First-principles data

According to PBEsol+DMFT, CrSi2-type niobium digermanide (NbGe2) has an electronic heat capacity coefficient γ of 4.029 mJ/(mol K²). Experimentally, it has a Sommerfeld coefficient of 7.35 mJ/(mol K²) (by heat capacity, on a single crystal). At the r²SCAN level, monoclinic RuBiSe (P2₁/c) shows a lowest optical phonon at the zone centre (negative if imaginary) of 72.25 cm⁻¹, a mean linear thermal expansion coefficient at 300 K of 7.853 10⁻⁶/K, a mean Grüneisen parameter at 300 K of 1.504, a heat capacity at constant pressure at 300 K of 71.34 J/(mol K) and an entropy at 298.15 K of 100.29 J/(mol K).